Computed values

Compound	Symmetry	System	Functional	Remark	Result	lab value
monoclinic GaSr3Ge3	C2/m, No. 12	-	DFT (r2SCAN)	-	Sr 4d partial density of states at the Fermi level per eV per Sr atom 0.26; Ga 4s partial density of states at the Fermi level per eV per Ga atom 0.055; Ga 4p partial density of states at the Fermi level per eV per Ga atom 0.14; Ge 4s partial density of states at the Fermi level per eV per Ge atom 0.021; Ge 4p partial density of states at the Fermi level per eV per Ge atom 0.16	-
Tl2NiMnO6	P21/c	(100) surface	r2SCAN+U	-	surface energy γ 1.3 J m⁻²	-
triclinic GaInZnTe3S	P1, No. 1	-	r2SCAN+rVV10 and r2SCAN	signs depend on the cell's orientation	e21 coefficient 0.00 C/m2; e22 coefficient 0.05 C/m2; e23 coefficient 0.02 C/m2; e24 coefficient 0.09 C/m2; e25 coefficient 0.12 C/m2; e26 coefficient 0.00 C/m2	-
trigonal ZnBaOSe	P3m1, No. 156	-	DFT (r2SCAN)	-	conduction-band density-of-states effective mass 0.24 m0; Nc at room temperature 3e+18 cm^-3; energy separation to the next conduction band 1.90 eV; hole effective mass mh* 0.80 m0; effective hole mass for density of states calculations 1.8 m0; hole effective density of states (Nv) at room temperature 5.9e+19 cm^-3	-
tetragonal MnTbO4	I4_1/amd, No. 141	-	r2SCAN+U	-	shortest Mn–O distance 1.69 Å; shortest Tb–O distance 2.32 Å	-
monoclinic AlTeO3F	P2_1/c, No. 14	-	r2SCAN shifted to the HSE06 gap	-	long-wavelength limit of the optical refractive index n∞ 1.89; high-frequency dielectric constant 3.55; refractive index at 589 nm 1.92; double refraction at long wavelengths 0.113; Δn(589 nm) 0.124; reciprocal dispersive power 35	-
2H-WSe2	-	-	r2SCAN and r2SCAN+rVV10	-	high-frequency dielectric constant 11.7; ionic dielectric constant 0.13; refractive index 3.43; refractive index anisotropy (Δn) 1.288; below-bandgap Fresnel reflectance 0.300; αe 11.6 Å³ per formula unit	refractive index = 4.5, size of the birefringence = 1.34 (layered, uniaxial, at 1550 nm, optically negative, spectroscopic ellipsometry)
BaGe2PN5	P212121	-	HISS	-	calculated bandgap energy Eg from HISS 4.71 eV; calculated excess of the smallest direct bandgap over the fundamental bandgap at the HISS level 0.00 eV	-
orthorhombic Al2TaZr	Pnma, No. 62	-	DFT (r2SCAN)	-	resistivity × MFP, worst axis 35.9 ×10⁻¹⁶ Ω m²	-
orthorhombic Zn3CuCa2	Fmmm, No. 69	-	DFT (r2SCAN)	-	Ca 3d partial density of states at the Fermi level per eV per Ca atom 0.57; Cu 3d partial density of states at the Fermi level per eV per Cu atom 0.064; Zn 3d partial density of states at the Fermi level per eV per Zn atom 0.006	-
tetragonal In8AgCa2	P4/mmm, No. 123	-	DFT (r2SCAN)	-	resistivity × MFP, worst axis 15.3 ×10⁻¹⁶ Ω m²	-
rutile GeO2	P42/mnm	Al on Ge's site	PBE0	-	(0/1-) CTL above the VBM 0.63 eV	-
tetragonal Cr2TbSi2C(113)	P4/mmm, No. 123	-	DFT (r2SCAN)	-	WF 4.3 eV	-
rhombohedral Cu2NiCa	R-3m, No. 166	-	DFT (r2SCAN)	-	maximum phonon energy 33 meV	-
BaTi4(PO4)6	R-3	at 600 K	DFT (r2SCAN)	-	size of cubic forces relative to harmonic forces in per cent for classical thermal motion 18; 4ph percentage of the scattering rate of heat-carrying modes 30; coherence contribution to lattice thermal conductivity in percent 64	-
Si85O9H6 glass (2.171 g/cc)	-	-	r2SCAN+rVV10	a learned potential made the glass; this method failed its lab check; its conductivities tend to be low	AF thermal conductivity at 100 K 0.399 W/m-K; AF thermal conductivity at 150 K 0.519 W/m-K; AF thermal conductivity at 200 K 0.586 W/m-K; AF thermal conductivity at 250 K 0.625 W/m-K; AF thermal conductivity at 400 K 0.676 W/m-K; AF thermal conductivity at 500 K 0.690 W/m-K	-